Computed values

* hexagonal tungsten monocarbide [P-6m2], pressurized to 5 GPa: PET-OMat-S (machine-learned potential) volume 10.4 Å³ per atom; vs experiment: WC (P-6m2) at ambient pressure: volume = 10.32 Å³/atom (diffraction)
* Y$_{2}$Ir$_{2}$AlGe$_{3}$ [Immm]: r²SCAN volume 19.0 Å³ per atom
* CsPt2Au [C2/m]: r²SCAN volume 29.0 Å³ per atom
* Ni3In2S2 [R-3m]: LDA volume 15.2 Å³ per atom
* ZrRuNiSi$_{2}$ [I-4m2]: PBEsol volume 14.3 Å³ per atom
* Sr$_{4}$Bi$_{3}$ [I-43d], [111] axis strained uniaxially by +2.4%: PET-MAD-S 1.6 (machine-learned potential) volume 37.6 Å³ per atom; vs experiment: unstrained Sr4Bi3 (I-43d): volume = 36.81 Å³/atom (diffraction)
* Mg$_{3}$LuSc$_{2}$ [P-3m1]: rev-vdW-DF2 (remark: doubtful: the cell isn't fully relaxed) volume 23.9 Å³ per atom
* MoSi2C3 [P3m1]: PET-OMat-S (machine-learned potential) volume 11.2 Å³ per atom
* Ti$_{2}$Ga [P6$_{3}$/mmc]: PBE volume 16.2 Å³ per atom; vs experiment: volume = 16.15 Å³/atom (diffraction)
* Cs$_{2}$MgTiSe$_{4}$ [Fddd]: PBE volume 37.8 Å³ per atom
* zincblende indium monophosphide [F-43m]: PBEsol volume 25.4 Å³ per atom; vs experiment: volume = 25.27 Å³/atom (diffraction)
* Ag$_{2}$H [P-3m1]: RPBE volume 13.5 Å³ per atom
* Na$_{4}$Bi$_{2}$Te [C2/m]: r2SCAN+rVV10 volume 29.7 Å³ per atom
* Ga$_{4}$Se$_{3}$S [P3m1]: vdW-DF-cx volume 23.8 Å³ per atom
* GaAlP$_{2}$ [P-4m2]: PBEsol volume 20.3 Å³ per atom
* LiBaUN3 [Cmcm]: r2SCAN+rVV10 volume 14.9 Å³ per atom